First-principles data

Within RPBE, Ni3B [Pnma] is found to have a mean atomic volume of 9.7 Å^3/atom. In the lab, it shows a volume of 9.48 Å³/atom (293 K, diffraction).